DFT results

## Zr$_3$SbSe$_8$ (R$\bar{3}$m)
r²SCAN+rVV10 results
unscreened Drude plasma energy: 1.80 eV
lowest unscreened intraband plasma energy over electric-field directions: 0.44 eV
energy of the lowest plasmon mode: 18.40 eV
interband transition threshold: 0.43 eV
solar energy absorption of an opaque layer: 67 %
T$_{vis}$ of a 10 nm film: 41 %

## strontium iodide (SrI$_4$) (P$\bar{1}$), neutral I self-interstitial, supercell of 30 atoms
PBEsol results
total spin moment m$_s$ of the cell: 1 μ_B
maximum atom-resolved spin moment: 0.268 μ_B

## hafnium cobalt germanide (Hf$_4$Co$_7$Ge$_6$) (Im$\bar{3}$m)
r²SCAN results
modulus of rigidity (G): 111 GPa
Young's modulus of elasticity: 274 GPa
negative ratio of transverse to axial strain: 0.24
density: 10.9 g/cc
bulk modulus: 175 GPa
elastic anisotropy index Aᵁ: 0.06

## ZrIr3 (P63/mmc)
r²SCAN results
Zr 4d electron count per atom (filled states): 3.0
zirconium 4d band centre (filled states only, Fermi level at zero): -3.01 eV
Ir 5d electron count per atom (filled states): 7.9
iridium 5d band centre (filled states only, Fermi level at zero): -3.05 eV

## Y-Pd-Au compound Y$_3$Pd$_2$Au$_3$ (P4/mmm)
r²SCAN results
remark: with spin-orbit coupling
formation energy with respect to competing phases: 46 meV/atom

## rhombohedral LaGaO3 (R-3c), +1.2% biaxial strain in the (0001) plane
r²SCAN results
ε$_s$: 31.9
measured: unstrained LaGaO3 (Pnma): static permittivity = 25 (single crystal)

## LaPt2Zn4 (P42/mnm)
r²SCAN results
La 5d partial density of states at the Fermi level per eV per La atom: 0.92
La 4f partial density of states at the Fermi level per eV per La atom: 0.088
Pt 5d partial density of states at the Fermi level per eV per Pt atom: 0.16
Zn 3d partial density of states at the Fermi level per eV per Zn atom: 0.008

## LaEu2PdPt2Pb3 (Amm2)
r²SCAN results
net magnetization: 0.00 μ_B/atom

## Hf4AuAl3 (Pmm2)
r²SCAN results
Hf 5d electron count per atom (filled states): 3.1
hafnium 5d band centre (filled states only, Fermi level at zero): -1.81 eV
Au 5d electron count per atom (filled states): 9.5
gold 5d band centre (filled states only, Fermi level at zero): -5.56 eV
Al 3p electron count per atom (filled states): 2.4
aluminum 3p band centre (filled states only, Fermi level at zero): -2.88 eV

## Co-In compound CoIn$_8$ (P$\bar{6}$2m), (0001) in-plane biaxial strain of +1.5%, no out-of-plane cell relaxation
MS-B86bl results
average DOS within approximately ±0.2 eV of the Fermi level: 0.463 states/eV per atom

## Tl2H2I3Br (Fmm2), -1% biaxial strain in the (001) plane
HISS results
computed min. direct gap: 2.865 eV
ΔE vs. the undeformed cell: 0.549 meV/atom
direction-averaged in-plane stress σ$_{ip}$ (positive for tension): -0.272 GPa

## potassium bismuth bromide (K$_3$BiBr$_6$) (P2$_1$/c)
r²SCAN+rVV10 results
V$_{zz}$(Bi): 3.85 ×10²¹ V/m²
quadrupole asymmetry parameter for bismuth: 0.60
magnitude of C$_Q$(Bi): 39.3 MHz
highest Bi NQR frequency: 6.35 MHz

## monolayer SnS2 on W(100)
r²SCAN+rVV10 with HSE06 band edges results
remark: the sheet didn't stay whole; this method failed a lab check: a barrier's change between two contacts, against spectra
Schottky barrier Φ$_n$: 0.849 eV
Schottky barrier Φ$_p$: 1.61 eV

## gold tin phosphide (AuSn$_4$P$_2$) (C2/m)
r²SCAN+rVV10 results
formation energy per atom: -0.02 eV/atom

## scandium plutonium chloride (Sc$_2$PuCl$_6$) (C2/m)
r²SCAN+rVV10 results
V$_{zz}$(Sc): -1.03 ×10²¹ V/m²
quadrupole asymmetry parameter for scandium: 0.31
magnitude of C$_Q$(Sc): 5.48 MHz
highest Sc NQR frequency: 1.16 MHz

## Sc-Hf compound Sc$_3$Hf$_4$ (P6$_3$/m)
r²SCAN results
plasma energy: 2.24 eV
rms Fermi velocity ⟨v_F²⟩^(1/2): 2.05 ×10⁵ m/s
product of resistivity and mean free path: 21.9 ×10⁻¹⁶ Ω m²
minimum plasma frequency: 2.10 eV
ħω_p (max): 2.31 eV
electrical resistivity times electron mean free path (ρ·λ) for transport along the best axis: 21.4 ×10⁻¹⁶ Ω m²

## Ti-Co-Pt compound Ti$_6$CoPt (I4/mmm), under biaxial strain of -2% in the (001) plane
r²SCAN results
ΔE vs. the undeformed cell: 7.418 meV/atom
direction-averaged in-plane stress σ$_{ip}$ (positive for tension): -3.585 GPa

## molybdenum bromide (MoBr$_3$) (Pmmn)
vdW-DF-cx results
remark: in its own antiferromagnetic order
net magnetization: 0.00 μ_B/atom

## MgHfZr6 (P4/mmm)
r²SCAN results
modulus of rigidity (G): 39.2 GPa
Young's modulus of elasticity: 102 GPa
negative ratio of transverse to axial strain: 0.30
density: 6.80 g/cc
bulk modulus: 85.9 GPa
elastic anisotropy index Aᵁ: 1.0

## Y-Zr compound Y$_5$Zr (Cm)
r²SCAN results
maximum sphere-projected spin moment: 0.35 μ_B

## calcium nickel rhodium arsenide (Ca$_3$Ni$_2$Rh$_2$As$_4$) (P$\bar{3}$m1)
r²SCAN results
N(E$_F$): 0.64 per eV per atom

## KGeVTe$_3$ (P2$_1$/m)
r²SCAN+rVV10 results
mean energy of the filled vanadium 3d states measured from the valence band edge: -1.67 eV
Te 5s electron count per atom (filled states): 1.8
mean energy of the filled tellurium 5s states measured from the valence band edge: -11.24 eV
Te 5p electron count per atom (filled states): 4.5
mean energy of the filled tellurium 5p states measured from the valence band edge: -2.75 eV

## Ag2Au2Zn (Cmc21)
r²SCAN results
average volume per atom: 17.2 Å^3/atom

## Ir-Al compound Ir$_3$Al (I4/mcm)
MS-PBEl results
optical reflectance for 589 nm light: 56.84 %
index of refraction at 589 nm: 3.955
imaginary part of the refractive index at 589 nm: 3.479
index of refraction at 193 nm: 1.697
imaginary part of the refractive index at 193 nm: 1.939

## palladium rhodium sulfide (Pd$_2$RhS$_4$) (Imma)
r²SCAN results
lightness (L*): 74
CIELAB red-green coordinate a*: -2
CIE b*: 1
metric chroma C*$_{ab}$: 2

## ScSiTe$_3$ (P$\bar{3}$1m), missing Sc atom
r²SCAN+rVV10 with HSE06 band edges results
remark: further charges may be stable
ZPL (e⁻ capture at q = 0): 0.65 eV
Franck–Condon shift for electron capture at charge 0: 0.45 eV
avg. phonon energy (e⁻ capture at q = 0): 16 meV
classical electron capture barrier ΔE$_b$ (initial charge 0): 0.02 eV

## orthorhombic perovskite ScAlO$_3$
optB86b-vdW results
elastic constant C$_{33}$: 388 GPa
elastic constant C$_{44}$: 119 GPa
elastic constant C$_{66}$: 157 GPa

## Pd-Au-Ag-Cu compound PdAuAgCu (P4mm)
HSE06 results
elastic constant C$_{13}$: 123.6 GPa
elastic constant C$_{33}$: 141.6 GPa
elastic constant C$_{44}$: 65.03 GPa
Poisson's ratio ν$_H$ in the Hill approximation: 0.373
longitudinal wave velocity of the polycrystalline aggregate: 3.739 km/s
shear sound speed (polycrystalline): 1.681 km/s

## Ce-Ga compound CeGa (Cmcm)
r²SCAN results
Ga 4p electron count per atom (filled states): 2.2
gallium 4p band centre (filled states only, Fermi level at zero): -1.51 eV

## GeS (P3m1)
HSE06 results
computed smallest direct band-gap energy E$_g$,dir: 2.48 eV
computed band gap including spin-orbit coupling: 1.12 eV
measured: GeS (Pnma): smallest direct gap = 1.6 eV (single crystal, room-temperature absorption), band gap = 1.6 eV

## Sr2LaAgTe4 (P2/m)
r²SCAN+rVV10 results
single-crystal elastic constant C46: 4.9 GPa

## Mn-Pd-Pt compound MnPd$_2$Pt$_5$ (I4/mmm)
r²SCAN results
minimum Mn–Pt interatomic distance: 2.75 Å
first-neighbor distance r(Pt–Pt): 2.75 Å
first-neighbor distance r(Pd–Pd): 2.76 Å